alpha-cesium chloride (Pm-3m, #221) by revPBE => formation energy -1.88 eV/atom [experimental value: formation enthalpy = -443.1 kJ/mol, or -2.296 eV/atom (298.15 K, evaluated thermochemical data)]
Au2Al2Se3Te (C2, #5) by AM05 (remark: doubtful: it includes the strain energy of another functional's geometry) => formation energy -0.37 eV/atom
Mo2Re2S7Se (P3m1, #156) by vdW-DF3-opt1 (remark: doubtful: it includes the strain energy of another functional's geometry) => formation energy -0.71 eV/atom
WMoSe2S2 (P-6m2, #187) by r2SCAN+rVV10 => formation energy -0.82 eV/atom
CmIr2 (Fd-3m, #227) by r2SCAN => formation energy -0.77 eV/atom
SrYAuTe3 (Pnma, #62) by r2SCAN+rVV10 => formation energy -1.39 eV/atom
BaCo2Ge2 (Fddd, #70) by r2SCAN => formation energy -0.29 eV/atom
Pu3Br3Cl4 (I-43d) by r2SCAN+U => formation energy -2.25 eV/atom
MgGe2Te4 (R-3m, #166), no spin by r2SCAN+rVV10 => formation energy -0.26 eV/atom
Zr3Mn (Immm, #71) by r2SCAN => formation energy 0.04 eV/atom
PbHgZn2Se4 (P3m1) by SCAN (remark: doubtful: the cell isn't fully relaxed) => formation energy -0.47 eV/atom
C10H10F2N2O4 (P21, #4) by r2SCAN+rVV10 => formation energy -0.45 eV/atom
Mg3Be3Se5Te (P3m1) by PET-OMat-S+D3(BJ) (machine-learned potential) => formation energy -0.85 eV/atom
Ti2Co2IrPtZn2 (P-4m2, #115) by r2SCAN => formation energy -0.60 eV/atom
ScHf5N4 (C2/m, #12) by r2SCAN => formation energy -1.59 eV/atom
Sr3ScP3 (Pnma, #62) by r2SCAN+rVV10 => formation energy -1.42 eV/atom